Computed values

crystal; space group; case; lab value; functional; remark; result
CoVO3; P-1; -; -; r2SCAN+U; -; mean electron effective mass 9.40 m_e
HZO; #7; La_{Hf}–Sr_{Hf} complex, ordered arrangement of the alloy atoms; -; r²SCAN; the host may rearrange around La_Hf–Sr_Hf(-1); metastable transition level above valence band (-1/-2) 0.59 eV
Pd2Al(100) slab; #62; Pd-terminated, with Pd beneath; -; r²SCAN; -; outer atoms move out from slab middle (Pd) -0.17 Å
TiGeTe6; #12; 600 K; -; r2SCAN+rVV10; -; "median speed (heat carriers along the worst direction) 1.0 km/s; median lifetime (heat carriers along the worst direction) 30 ps"
Zr4N3Cl2; #164; -; -; r2SCAN+D4; -; volume 15.1 Å³/atom
K3NaSe2; #72; -; -; r2SCAN+rVV10; -; formation energy -1.26 eV/atom
Cs2Tl2MnCl6; C2/m; -; -; r2SCAN+U+rVV10; -; site moments (Mn) 4.52 μB
Cd on ZnSe(110); -; -; -; r2SCAN with HSE06 band edges; "this method failed a lab check: a barrier's change between two contacts on one III–V crystal; this method failed a lab check: a barrier's change between two nitrides or other such compounds on Si or Ge"; "electron barrier 1.01 eV; hole barrier 1.28 eV"
SrAgAlSn2; #119; -; -; r²SCAN; -; "electrons per atom (filled shells, Sn 5p) 3.3; band centre from the Fermi level (filled shells, Sn 5p) -3.18 eV"
HgGa2SeTe3; #1; -; -; PBEsol; -; "transverse speed of sound in a polycrystal 1.679 km/s; elastic Debye temperature 179.1 K"
La2Al4O9; #55; n-type conduction; -; HSE06 + spin-orbit coupling; -; highest power factor over relaxation time (with a coefficient of at least 100 microvolt per K, 300 K) 5.0 ×10¹⁰ W/(m K² s)
La4SbP2O; #63; -; -; r2SCAN+rVV10; -; "permittivity at 633 nm (ε1) 10; permittivity at 633 nm (ε2) 6.1"
herzenbergite (tin monosulfide); -; -; volume 24.54 Å³/atom (diffraction); r2SCAN+D3; -; volume 24.6 Å³/atom
AuGaO2; R-3m; (11-20) surface, ending in AuGaO2 over AuGaO2, from the bulk band edges; -; HSE06; -; surface ionization energy 5.08 eV
Hf2NiPd; #12; -; -; r²SCAN; -; "elastic constant (C11) 270 GPa; elastic constant (C12) 123 GPa; elastic constant (C13) 112 GPa; elastic constant (C22) 207 GPa; elastic constant (C23) 121 GPa; elastic constant (C33) 262 GPa"
Im-3m Ta(110) on Fm-3m LaP(100); -; -; -; r2SCAN+rVV10; -; "shortest distance across 2.49 Å; interface dipole 1.60 eV"
Y3BiO7; #63; -; -; r²SCAN; -; "nearest neighbours (Bi–O) 2.07 Å; nearest neighbours (Y–O) 2.22 Å"
Mo3TaSe4Te4; Pm; -; -; HSE06; -; computed band gap 0.00 eV
C28H28CoN2O12; #2; -; -; r2SCAN+rVV10; -; "nearest neighbours (H–O) 0.97 Å; nearest neighbours (H–C) 1.08 Å; nearest neighbours (C–O) 1.25 Å; nearest neighbours (N–C) 1.34 Å; nearest neighbours (C–C) 1.37 Å; nearest neighbours (Co–O) 2.10 Å"
Ti6AgGe; P-6m2; on the lattice of Ti6AgSn; -; PBEsol; doubtful; "resistivity from phonons at 300 K (in the basal plane) 106.7 μΩ cm; resistivity from phonons at 300 K (along c) 196.9 μΩ cm; electron-phonon coupling constant λ 0.358; electrons' mean free path at 300 K 1.950 nm"
BiMgVO5; #14; F_{O} defect, 4e (0.24, 0.03, 0.98); -; r2SCAN with HSE06 band edges; further charges may be stable; "transition level above valence band (+1/0) 3.07 eV; transition level below conduction band (+1/0) 1.33 eV"
HgPaI6; C2/m; -; -; r2SCAN+rVV10; -; net magnetic moment 0.12 μB/atom
AgCuAs2O6; C2/c; -; -; r²SCAN; elastically unstable; elastic constant (C46) -11.6 GPa
AgCu2PdCl6; #148; -; -; r2SCAN+rVV10; -; "nearest neighbours (Cu–Cl) 2.20 Å; nearest neighbours (Pd–Cl) 2.46 Å; nearest neighbours (Ag–Cl) 2.66 Å"